According to LAK, chalcopyrite CuGaTe₂ has a hole eff. mass (directional harmonic avg.) of 0.189 m_0. Experiment gives CuGaTe2 (I-42d) a hole mass of 0.65 m_e (powder, doped, 300 K, density-of-states mass from measured Seebeck and Hall data).